{"formula": "Al1 B1 N2", "sg": "P3m1", "xc": "PBEsol", "reciprocal of the direction-averaged inverse hole effective mass [mₑ]": 0.836, "shear modulus (VRH average) [GPa]": 143.8, "Young's modulus E in the Hill approximation [GPa]": 362.5, "single-crystal elastic constant C11 [GPa]": 438.6, "single-crystal elastic constant C12 [GPa]": 160.3}
{"formula": "MgZn2O3", "sg": "I-4m2", "xc": "GW (G0W0 from PBE)", "computed lowest direct band-gap energy E_dir [eV]": 2.968, "measured": "MgZn2O3 (alloy, P63mc): band gap = 3.99 eV (film, optical transmission)"}
{"formula": "HfTa4C5", "sg": "I4/m", "case": "ion: Cu, by: interstitial", "xc": "the learned potential PET-MAD (on structures that it relaxed and DFT didn't)", "Cu interstitial migration barrier (MLIP) [eV]": 1.93, "MLIP copper interstitial migration energy for three-dimensional diffusion [eV]": 2.48}
{"formula": "Cr1 Ge1 Nb1", "sg": "P-62m", "xc": "r²SCAN", "ρ_calc [g/cm^3]": 7.75, "cohesive energy [eV per atom]": 4.90, "electronic density of states at the Fermi level N(EF) [per eV per atom]": 0.76}
{"formula": "ZrCu2In", "sg": "Fm-3m", "xc": "PBEsol", "B0 [GPa]": 133}
{"formula": "La2NiMnO6", "sg": "P21/c", "case": "double counting: following, kelvin: 600", "xc": "PBEsol+DMFT at 600 K, paramagnetic", "DMFT band gap in the paramagnetic phase [eV]": 2.7, "largest long-lived local moment along one axis in paramagnetic DMFT [Bohr magnetons]": 3.0, "maximum instantaneous local moment along a single axis (DMFT) [Bohr magnetons]": 3.16, "measured": "La2NiMnO6 (P21/c): band gap = 1.4 eV"}
{"formula": "Sb3 Si1 Zr5", "sg": "P6_3/mcm", "xc": "r²SCAN", "E_form [eV per atom]": -0.90}
{"formula": "α-Ti", "sg": "P6_3/mmc", "case": "pressure: 15 GPa", "xc": "PBEsol", "relative change in volume ΔV/V0 [%]": -9.941}
{"formula": "O1 U1", "sg": "R-3m", "xc": "r²SCAN", "net magnetization [μB/atom]": 1.07}
{"formula": "ordered Sc0.5Al0.5N", "sg": "P3m1", "case": "(0001) in-plane biaxial strain of +2.4%, no out-of-plane cell relaxation", "xc": "PBEsol", "remark": "without LO-TO splitting", "highest Γ-point phonon frequency [1/cm]": 626}
{"formula": "NbWSi4", "sg": "Cmmm", "xc": "PET-OMat-S (machine-learned potential)", "minimum optical phonon frequency ω_min at the Γ point (imaginary modes negative) [1/cm]": 163.4}
{"formula": "H20Si17O7F14", "sg": "P1", "xc": "HSE06", "computed min. direct gap [eV]": 4.75}
{"formula": "Al1 Ru1 Ta2", "sg": "I4/mmm", "xc": "BLYP", "E_form [eV per atom]": -0.24}
{"formula": "Mo2 Re1", "sg": "Fmmm", "case": "under biaxial strain of -1% in the (001) plane", "xc": "PET-OMat-S (machine-learned potential)", "average volume per atom [Å3/atom]": 15.4}
{"formula": "Au3 Ba1 Si3 Y2", "sg": "P-6m2", "xc": "PBE", "E_form [eV per atom]": -0.78}
{"formula": "C15 SrPd2", "xc": "PBEsol", "remark": "doubtful: it includes the strain energy of another functional's geometry", "E_form [eV per atom]": -0.61}
{"formula": "Al1 O3 Rh1", "sg": "R3m", "xc": "DD-r2SCANH with spin-orbit coupling", "computed band gap [eV]": 4.10}
{"formula": "Cl1 F6 N1 O2", "sg": "Cmmm", "xc": "BSE on r2SCAN", "O K-edge XLD [Mb]": 11.645, "redshift of the first oxygen K-edge peak from the conduction band onset by the Bethe-Salpeter equation [eV]": 7.4}
{"formula": "GaBAsSb", "sg": "R3m", "case": "+2.4% biaxial strain in the (0001) plane", "xc": "HSE06@PBE", "computed band gap [eV]": 1.18}
{"formula": "F1 Li3 O1", "sg": "R-3m", "xc": "r²SCAN", "ρ_calc [g/cm^3]": 2.15, "ΔE vs. competing phases [meV per atom]": 35, "cohesive energy [eV per atom]": 4.11}
{"formula": "Al1 As2 Sc1", "sg": "P-4m2", "xc": "PET-MAD-S 1.6 (machine-learned potential)", "average volume per atom [Å3/atom]": 25.6}
{"formula": "wolframite-type GaTaO4", "sg": "P2/c", "xc": "the Bethe-Salpeter equation (on r2SCAN's bands)", "Bethe-Salpeter binding energy Eb of the first singlet exciton [eV]": 0.684, "energy offset ΔE of the lowest optically bright exciton from the lowest singlet state [meV]": 150, "energy difference ΔE between the first non-dark singlet state and the lowest singlet state [meV]": 131, "total oscillator strength f_tot of the first bright exciton [per nm³]": 0.15, "oscillator strength of the first bright exciton along its strongest polarization direction [per nm³]": 0.4, "ΔEST [meV]": 138.6}
{"formula": "LaCuGa3", "sg": "I4mm", "xc": "PBE", "net magnetization [μB/atom]": 0.00}
{"formula": "Al2 Ga1 In3 N6", "sg": "Cm", "xc": "PBEsol", "E_form [eV per atom]": -0.48}